Formula & Space group & Theory & Bulk modulus B [GPa] & experiment \\
\hline
V2B2C & R-3m & r2SCAN & 264 & - \\
PdPt$_7$Bi$_2$As$_2$ & I4/mmm & r2SCAN & 142 & - \\
SrAuGa$_3$ & I4mm & SevenNet-l3i5 (machine-learned potential) & 57 & - \\
PdZn7 & Fm-3m & PBEsol & 115 & - \\
C$_{14}$H$_{15}$NO$_3$S & P2$_1$ & r²SCAN+rVV10 & 12 & - \\
NbAs & Cmcm & PBEsol & 175 & NbAs (tetragonal, I41md): bulk modulus 179.6 GPa (powder, 300 K, high-pressure XRD) \\
La2Rh4Ge3Sb & P-4m2 & r2SCAN & 136 & - \\
TaWGe2 & Pm & PBEsol & 187 & - \\
YIrCuGe2 & I-4m2 & r2SCAN & 132 & - \\
Zn4SSeTe2 & Cm & PBEsol & 58 & - \\
Ca$_2$RhCu$_3$Ga$_4$ & P$\bar{4}$m2 & r2SCAN & 87 & - \\
Sr3TiMoO7 & Imm2 & r²SCAN+U & 152 & - \\
Sr$_5$Sb$_3$ & P6$_3$/mcm & r²SCAN+rVV10 & 34 & - \\
alpha-P$_4$S$_5$ & - & r2SCAN & 6 & - \\
InSi$_2$P & Pca2$_1$ & r²SCAN+rVV10 & 81 & - \\
Ti2Nb4Ga3C3 & C2/c & r2SCAN & 177 & - \\